Computed values

Crystal  Space group  measured  Theory  Remark  Result
BaK₂GeSSe₃  No. 1  -  r2SCANh  -  theoretical smallest valence-to-conduction band gap at the same k-point 3.027 eV
CeHICl  No. 186  -  r2SCAN+rVV10  -  theoretical VBM–CBM gap 0.91 eV
RbLi₂LaCl₆  No. 148  -  SevenNet-l3i5 (machine-learned potential)  -  cell volume per atom 31.8 Å³/atom
Ni3Ti-type HfPd₃  -  volume 15.57 Å³/atom (diffraction)  PET-MAD (a learned potential that was trained on r2SCAN), at its own relaxed structure and not DFT's  -  cell volume per atom 15.7 Å³/atom
CeHBr  R-3m  -  r2SCAN+rVV10  -  occupation n_4p per Br atom 5.3; mean energy of the filled bromine 4p states measured from the Fermi level -5.08 eV
amorphous lanthanum hafnium oxide (La₀.₆₂Hf₀.₃₈O₁.₆₉)  -  -  r2SCAN+rVV10  a learned potential made the glass  300 K min. thermal conductivity (Cahill-Pohl) 0.74 W/m-K; high-temperature limit of the Cahill-Pohl minimum thermal conductivity 0.80 W/m-K; longitudinal wave velocity 4.43 km s⁻¹; shear wave speed 2.22 km s⁻¹
Mg₂Al₃Ge  No. 166  -  r²SCAN  -  zz component of the Mg electric-field-gradient tensor in its principal axis system -0.27 ×10²¹ V/m²; (Vxx − Vyy)/Vzz at the Mg site 0.00; absolute value of the nuclear quadrupole coupling constant of magnesium 1.30 MHz; max. NQR freq. (Mg) 0.391 MHz; zz component of the Al electric-field-gradient tensor in its principal axis system 1.13 ×10²¹ V/m²; (Vxx − Vyy)/Vzz at the Al site 0.47
MoIrSi  No. 74  -  MACE-MPA-0 (machine-learned potential)  -  cell volume per atom 14.0 Å³/atom